Calculated properties

| Compound | Symmetry | Functional | Result | expt. |
|---|---|---|---|---|
| SrGa$_{2}$Ge$_{2}$O$_{8}$ | P2$_{1}$/c, monoclinic | r2SCAN | zz component of the Sr electric-field-gradient tensor in its principal axis system 4.39 ×10²¹ V/m²; EFG asymmetry parameter η at the Sr site 0.92; magnitude of e²qQ/h at the Sr site 32.4 MHz; highest nuclear quadrupole resonance frequency of strontium 5.01 MHz | - |
| BaYCoMnO$_{5}$ | Cm, monoclinic | r2SCAN+U | zz component of the Ba electric-field-gradient tensor in its principal axis system 11.3 ×10²¹ V/m²; EFG asymmetry parameter η at the Ba site 0.09; magnitude of e²qQ/h at the Ba site 64.6 MHz; highest nuclear quadrupole resonance frequency of barium 32.4 MHz; zz component of the Y electric-field-gradient tensor in its principal axis system -0.61 ×10²¹ V/m²; EFG asymmetry parameter η at the Y site 0.38 | - |
| Ru2MoGa | P4/mmm | r2SCAN | zz component of the Ru electric-field-gradient tensor in its principal axis system 1.81 ×10²¹ V/m²; EFG asymmetry parameter η at the Ru site 0.00; magnitude of e²qQ/h at the Ru site 20.1 MHz; highest nuclear quadrupole resonance frequency of ruthenium 6.03 MHz; zz component of the Mo electric-field-gradient tensor in its principal axis system 6.54 ×10²¹ V/m²; EFG asymmetry parameter η at the Mo site 0.00 | - |
| Sc$_{3}$Mg$_{2}$Cu$_{2}$ | Cmmm, orthorhombic | r2SCAN | zz component of the Mg electric-field-gradient tensor in its principal axis system 0.66 ×10²¹ V/m²; EFG asymmetry parameter η at the Mg site 0.84; magnitude of e²qQ/h at the Mg site 3.18 MHz; highest nuclear quadrupole resonance frequency of magnesium 0.862 MHz; zz component of the Cu electric-field-gradient tensor in its principal axis system -5.51 ×10²¹ V/m²; EFG asymmetry parameter η at the Cu site 0.77 | - |
| CuC6H8O4·2H2O | P-1 | r2SCAN+rVV10 | zz component of the Cu electric-field-gradient tensor in its principal axis system -9.92 ×10²¹ V/m²; EFG asymmetry parameter η at the Cu site 0.08; magnitude of e²qQ/h at the Cu site 52.8 MHz; highest nuclear quadrupole resonance frequency of copper 26.4 MHz | - |
| C$_{12}$H$_{8}$Br$_{2}$N$_{4}$Ni | Fdd2, orthorhombic | r2SCAN+rVV10 | zz component of the Ni electric-field-gradient tensor in its principal axis system -5.89 ×10²¹ V/m²; EFG asymmetry parameter η at the Ni site 0.01; magnitude of e²qQ/h at the Ni site 23.1 MHz; highest nuclear quadrupole resonance frequency of nickel 11.5 MHz; zz component of the Br electric-field-gradient tensor in its principal axis system -18.2 ×10²¹ V/m²; EFG asymmetry parameter η at the Br site 0.26 | - |
| KTlHgF$_{6}$ | P312, trigonal | r2SCAN | zz component of the F electric-field-gradient tensor in its principal axis system -8.26 ×10²¹ V/m²; EFG asymmetry parameter η at the F site 0.88 | - |
| MgSO4 | I-4 | r2SCAN | zz component of the Mg electric-field-gradient tensor in its principal axis system 0.26 ×10²¹ V/m²; EFG asymmetry parameter η at the Mg site 0.00; magnitude of e²qQ/h at the Mg site 1.26 MHz; highest nuclear quadrupole resonance frequency of magnesium 0.378 MHz; zz component of the S electric-field-gradient tensor in its principal axis system -0.28 ×10²¹ V/m²; EFG asymmetry parameter η at the S site 0.00 | MgSO4 (Cmcm): field gradient asymmetry 0.91 (for S, by solid-state NMR) |
| SrIr$_{6}$SiAs$_{3}$ | P$\bar{6}$m2, hexagonal | r2SCAN | zz component of the Sr electric-field-gradient tensor in its principal axis system -1.66 ×10²¹ V/m²; EFG asymmetry parameter η at the Sr site 0.00; magnitude of e²qQ/h at the Sr site 12.3 MHz; highest nuclear quadrupole resonance frequency of strontium 2.04 MHz; EFG asymmetry parameter η at the Si site 0.00 | - |
| C8H9F8N4NiP | P4/nmm | r2SCAN+rVV10 | zz component of the Ni electric-field-gradient tensor in its principal axis system 8.57 ×10²¹ V/m²; EFG asymmetry parameter η at the Ni site 0.00; magnitude of e²qQ/h at the Ni site 33.6 MHz; highest nuclear quadrupole resonance frequency of nickel 16.8 MHz; zz component of the C electric-field-gradient tensor in its principal axis system 3.07 ×10²¹ V/m²; EFG asymmetry parameter η at the C site 0.87 | - |
| Pd$_{3}$AuBi$_{8}$ | R$\bar{3}$, rhombohedral | r2SCAN+rVV10 | zz component of the Pd electric-field-gradient tensor in its principal axis system -0.76 ×10²¹ V/m²; EFG asymmetry parameter η at the Pd site 0.30; magnitude of e²qQ/h at the Pd site 12.1 MHz; highest nuclear quadrupole resonance frequency of palladium 3.58 MHz | - |
| ordered Hf$_{0.5}$Ti$_{0.5}$Pt$_{3}$ | P4/mmm, tetragonal | r2SCAN | zz component of the Ti electric-field-gradient tensor in its principal axis system 0.06 ×10²¹ V/m²; EFG asymmetry parameter η at the Ti site 0.00; magnitude of e²qQ/h at the Ti site 0.339 MHz; highest nuclear quadrupole resonance frequency of titanium 0.073 MHz | - |
| V$_{8}$GaC$_{4}$ | C2/m, monoclinic | r2SCAN | zz component of the Ga electric-field-gradient tensor in its principal axis system 7.88 ×10²¹ V/m²; EFG asymmetry parameter η at the Ga site 0.40; magnitude of e²qQ/h at the Ga site 32.6 MHz; highest nuclear quadrupole resonance frequency of gallium 16.7 MHz | - |
| Ti$_{5}$RhGa$_{2}$ | I4/mmm, tetragonal | r2SCAN | zz component of the Rh electric-field-gradient tensor in its principal axis system 8.93 ×10²¹ V/m²; EFG asymmetry parameter η at the Rh site 0.04; zz component of the Ga electric-field-gradient tensor in its principal axis system -2.06 ×10²¹ V/m²; EFG asymmetry parameter η at the Ga site 0.08; magnitude of e²qQ/h at the Ga site 8.52 MHz; highest nuclear quadrupole resonance frequency of gallium 4.27 MHz | - |
| Ta$_{2}$WGe$_{6}$ | C222, orthorhombic | r2SCAN | zz component of the Ta electric-field-gradient tensor in its principal axis system 4.60 ×10²¹ V/m²; EFG asymmetry parameter η at the Ta site 0.47; magnitude of e²qQ/h at the Ta site 353 MHz; highest nuclear quadrupole resonance frequency of tantalum 73.9 MHz; zz component of the W electric-field-gradient tensor in its principal axis system 5.09 ×10²¹ V/m²; EFG asymmetry parameter η at the W site 0.10 | - |
| Y6Sb3AsS2 | C2/m | r2SCAN+rVV10 | zz component of the As electric-field-gradient tensor in its principal axis system -2.43 ×10²¹ V/m²; EFG asymmetry parameter η at the As site 0.09; magnitude of e²qQ/h at the As site 18.3 MHz; highest nuclear quadrupole resonance frequency of arsenic 9.16 MHz; zz component of the S electric-field-gradient tensor in its principal axis system -1.41 ×10²¹ V/m²; EFG asymmetry parameter η at the S site 0.02 | - |